Q: What does r2SCAN give for PdH (#160)?
A: The logarithmic average phonon frequency ω_log is 30.2 meV, the clean-limit London penetration depth (r2SCAN) is 44 nm, the ξ_clean (r²SCAN) is 14 nm, the spread of SC gap Δ(k) over the FS, r2SCAN is 52 % and the λep⟨(ħω)²⟩ with the r²SCAN functional is 2061 meV².

Q: What does PET-OMAD-S (machine-learned potential) give for K4IF3 (#221)?
A: The average volume per atom is 28.1 Å³ per atom.

Q: What does r2SCAN give for NiPb (#194)?
A: The formation energy from the elements is 0.07 eV per atom.

Q: What does PBEsol give for 6H-SiC (#186) (remark: without LO-TO splitting)?
A: The highest optical phonon frequency at Γ is 931 cm^-1.
In experiments on SiC (3-layer polytype, F-43m), the highest zone-centre phonon is 795 cm⁻¹ (Raman).

Task: estimate the r2SCAN result for KTlRuF6 (#119).
Answer: ρ 5.07 g cm⁻³, energy above the convex hull of competing phases 23 meV per atom and atomization energy per atom 3.92 eV per atom

Q: What does an optimally tuned hybrid (PBE-based) give for Cs2PbZnF6 (Fm-3m)?
A: The optimally tuned short-range exact-exchange fraction is 38.4 % and the ⟨r²⟩ − ⟨r⟩² of the Wannier function used for tuning is 1.03 Å².

Task: estimate the r2SCAN result for RbLiHfTe3 (P21/m).
Answer: ρ 5.40 g cm⁻³, energy above the convex hull of competing phases -9 meV per atom and atomization energy per atom 3.74 eV per atom

Q: What does PBE give for β-PdBi2 (compare: structure)?
A: The volume per atom (PBE) is 25.49 Å³ per atom and the GGA-PBE formation energy E_form is -0.211 eV per atom.
Measurements on PdBi2 (I4/mmm) find a volume of 24.46 Å³/atom (diffraction).

Q: What does modified Tersoff (force field) give for hexagonal diamond Si (P63/mmc) (+1.5% uniaxial strain along [11-20])?
A: The average volume per atom is 20.2 Å³ per atom.
In the lab, unstrained Si (Fd-3m) shows a volume of 20.02 Å³/atom (298 K, diffraction).

Q: What does PBEsol give for LiZnPS4 (I-4)?
A: The average volume per atom is 20.8 Å³ per atom.
Measurements on it find a volume of 20.96 Å³/atom (diffraction).

Q: What does r2SCAN+rVV10 give for KTa2O4F3 (#139)?
A: The net spin moment is 0.00 μB/atom.

Q: What does MACE-MPA-0 (machine-learned potential) give for Ru2GeTa (P4/mmm) (remark: without LO-TO splitting)?
A: The highest optical phonon frequency at Γ is 226 cm^-1.

Task: estimate the HSE06 result for palmierite-type Ba3Nb2O8 (R-3m).
Answer: calculated minimum direct band gap 6.22 eV

Task: estimate the r2SCAN result for Rb3ScF6 (#14).
Answer: occupied Rb p-band center -6.81 eV and energy gap from the top of the Rb p band up to the bottom of the F p band 4.98 eV

Task: estimate the PBE result for SrYS2 (P4/nmm).
Answer: ρ 4.15 g cm⁻³, energy above the convex hull of competing phases 58 meV per atom, atomization energy per atom 5.02 eV per atom and electronic density of states at the Fermi level N(EF) 0.28 per eV per atom

Q: What does r2SCAN give for NbNiPt (#107)?
A: The incompressibility is 236 GPa.

Q: What does time-dependent LDA give for SiCl4 (I41/amd)?
A: The TDDFT principal electron energy-loss peak position is 20.6 eV.

Q: What does r2SCAN give for perovskite CsCaH3 (#221)?
A: The formation energy from the elements is -0.51 eV per atom.

Q: What does a learned potential, quasi-harmonic to first order, on a structure that the potential relaxed and DFT didn't give for Zr11OsSb4 (#97)?
A: The average linear thermal expansion coefficient at 300 K (machine-learning potential) is 8.8 ppm/K, the mean αL (ML potential, 300–1000 K) is 9.0 ppm/K, the average Grüneisen parameter at 300 K from a machine-learning potential is 1.67, the thermal pressure coefficient at 300 K from a machine-learning potential is 3.07 MPa/K, the a-axis CTE at 300 K (MLIP) is 8.0 ppm/K and the linear thermal expansion coefficient along the b axis at 300 K from a machine-learned potential is 8.0 ppm/K.

Task: estimate the r2SCAN result for MnFe2As (#123).
Answer: transport spin polarization 50 %, ωp,min over all directions 5.19 eV, maximum plasma frequency over all directions 5.44 eV, ρλ product 8.8 10⁻¹⁶ Ω m², product of bulk resistivity and mean free path along the most favourable axis 8.7 10⁻¹⁶ Ω m² and resistivity–mean free path product along the least favorable axis 8.9 10⁻¹⁶ Ω m²

Task: estimate the r2SCAN+rVV10 result for KTlCl2 (#123) (remark: without LO-TO splitting).
Answer: highest optical phonon frequency at Γ 176 cm^-1

Task: estimate the PBEsol result for GaAl2P2Sb (I-4m2).
Answer: elastic tensor component C33 110.1 GPa, elastic tensor component C44 47.99 GPa, Poisson's ratio νH in the Hill approximation 0.270, Vickers hardness predicted by an empirical model 5.928 GPa, polycrystalline longitudinal sound velocity 5.807 km s⁻¹ and polycrystalline transverse sound velocity 3.261 km s⁻¹

Q: What does PET-OMAD-S (machine-learned potential) give for K2PtC2 (#164)?
A: The incompressibility is 43 GPa.

Task: estimate the r2SCAN+rVV10 result for Hg2SnCl6 (#148).
Answer: ρ 5.09 g cm⁻³, energy above the convex hull of competing phases 18 meV per atom and atomization energy per atom 2.39 eV per atom